Formula & Space group & Case & Theory & Remark & Result & expt. \\
\hline
Sn$_{4}$Si$_{3}$C & P3m1 & under biaxial strain of +1.5% in the (0001) plane & GFN1-xTB (tight binding) & without LO-TO splitting & highest zone-center phonon frequency 543 cm⁻¹ & - \\
Cs3TlMn2Br8 & P-3m1 & - & r²SCAN+U+rVV10 & - & band centre from the valence band top (filled shells, Mn 3d) -3.00 eV; electrons per atom (filled shells, Br 4p) 5.6; band centre from the valence band top (filled shells, Br 4p) -1.67 eV & - \\
EuGe2-type SrGe$_{2}$ & - & - & r²SCAN, from the Fermi surface & - & mean plasma frequency 1.61 eV & - \\
In$_{2}$Si$_{0.2}$Ge$_{1.8}$O$_{7}$ & C2/m & random alloy & r²SCAN & - & mixing energy 0.9 meV/atom; interaction parameter 0.057 eV per shared site; density 5.62 g/cm³; volume above Vegard's law -0.2 % & - \\
FeRh$_{3}$Ga$_{4}$ & P4/mmm & - & r²SCAN & - & mean field temperature 537 K; magnon bandwidth 225 meV; fastest magnon speed 83 km/s & - \\
NaZnPO$_{4}$ & P2$_{1}$/c & native Zn interstitial & HSE & further charges may be stable & transition level above valence band (+2/+1) 3.35 eV; transition level below conduction band (+2/+1) 2.52 eV; transition level above valence band (+1/0) 3.42 eV; transition level below conduction band (+1/0) 2.45 eV & - \\
AlSBr & Pmn2$_{1}$ & - & r²SCAN+D4 & - & formation energy -1.39 eV per atom & - \\
Cs$_{2}$BaF$_{4}$ & I4/mmm & - & HSE & - & theoretical band gap 7.00 eV & - \\
InGaPSb & Pmn2$_{1}$ & - & r²SCAN+rVV10+SOC & doubtful: it includes the strain energy of another functional's geometry & formation energy -0.24 eV per atom & - \\
GaAlBe2Si2N6 & P1 & - & RPA@r²SCAN & - & formation energy -1.24 eV per atom & - \\
Ba$_{2}$Ir$_{2}$ZnSn$_{3}$ & Cm & - & r²SCAN & - & volume 26.0 Å³ per atom & - \\
Y2Au5Zn5 & Pmmm & - & r²SCAN & - & mean Bader basin volume (Y) 16.3 Å³; mean Bader basin volume (Au) 22.2 Å³; mean Bader basin volume (Zn) 15.1 Å³ & - \\
K$_{2}$Sr$_{3}$Br$_{8}$ & C2/m & - & r²SCAN+rVV10 & - & formation energy -2.24 eV per atom & - \\
P21/c La2SiO5(010) on I41/a CaZnF4(101) & - & - & r²SCAN+rVV10 with HSE06 band edges & - & valence offset (film less substrate) 2.51 eV; conduction offset (film less substrate) 0.93 eV & - \\
Ta3Au2 & I4/mmm & - & LDA & doubtful: it includes the strain energy of another functional's geometry & formation energy -0.17 eV per atom & - \\
h-BN & - & +1.2% shear, axes [11-20] and [0001] & HSE & doubtful: the step to a band edge, which was taken from another method's bands, may not hold here & theoretical smallest direct gap 5.992 eV & BN (hexagonal (h-BN), P63/mmc): smallest direct gap 6.4 eV (film, 300 K, photocurrent spectroscopy) \\
LaPd$_{9}$Sn$_{2}$ & P4/mmm & - & r²SCAN & - & plasma frequency 2.80 eV; rms Fermi velocity 5.15 ×10⁵ m/s; resistivity times mean free path 33.5 ×10⁻¹⁶ Ω m²; lowest plasma frequency 2.34 eV; highest plasma frequency 3.00 eV; resistivity times mean free path along best axis 30.0 ×10⁻¹⁶ Ω m² & - \\
WP & P-6m2 & - & r²SCAN & - & daylight through a 10 nm film 29 %; width of hyperbolic range 0.00 eV; mean interband ε2 from 800 to 2500 nm 6.3 & - \\
HfPdCuAl & P-6m2 & - & r²SCAN & - & reflectance (450 nm) 44 %; reflectance (550 nm) 46 %; reflectance (633 nm) 44 %; reflectance (650 nm) 44 % & - \\
La$_{2}$YP$_{2}$ & P4/mbm & - & r²SCAN+rVV10 & - & colour CIELAB (L*) 65; colour CIELAB (a*) -2; colour CIELAB (b*) -6; colour CIELAB (C*) 7 & - \\
Sr$_{2}$PtO$_{3}$ & Immm & - & r²SCAN & - & bulk modulus 114 GPa & - \\
Y3Ag4Zn2 & Amm2 & - & r²SCAN & - & mean Bader basin volume (Y) 16.5 Å³; mean Bader basin volume (Ag) 25.2 Å³; mean Bader basin volume (Zn) 20.1 Å³ & - \\
Al3GaInAs3Sb2 & C222 & - & PET-OMat-S+D3(BJ) (machine-learned potential) & - & bulk modulus 60 GPa & - \\
PdCu$_{2}$Al$_{3}$ & P4/mmm & - & r²SCAN+rVV10 & - & formation energy -0.44 eV per atom & - \\
LiTaO3 & Pnma & W on Ta's site & DD-RSH-CAM & - & transition level above valence band (+1/0) 3.73 eV; transition level below conduction band (+1/0) 1.70 eV; transition level above valence band (0/-1) 4.63 eV; transition level below conduction band (0/-1) 0.80 eV & - \\
SiTe2 & Pa-3 & - & r²SCAN+rVV10 & - & volume 25.8 Å³ per atom & - \\
C$_{4}$H$_{4}$CoN$_{2}$O$_{6}$V$_{2}$ & C2/c & - & r²SCAN+rVV10 & - & theoretical least direct gap 1.28 eV & - \\
Fr$_{2}$HgSe$_{2}$ & Pbam & - & r²SCAN+rVV10 & - & energy above hull 0.0 meV/atom; density 6.38 g/cm³; formation energy with spin-orbit coupling -1.004 eV/atom & - \\
amorphous Si39Al32Sc21La8 oxynitride with 11% N & - & - & r²SCAN & a learned potential made the glass & theoretical gap with tail states 3.649 eV & - \\
AgCuF$_{3}$ & C2/m & - & r²SCAN & - & log moment slope with log volume 0.13; hydrostatic bulk modulus 28.3 GPa & - \\
Cs$_{2}$IrBrCl$_{5}$ & I4mm & - & r²SCAN+rVV10 shifted to the HSE06 gap & - & theoretical onset above band gap 0.09 eV; onset of direct absorption at 10 per μm 1.44 eV; direct absorption at 589 nm 0.95 per μm; efficiency of an ideal solar cell 0.5 μm thick by direct absorption 25.0 % & - \\
Tm$_{6}$AgTe$_{2}$ & P-62m & - & GGA-PBEsol & 4f levels left out & theoretical band gap 0.00 eV & - \\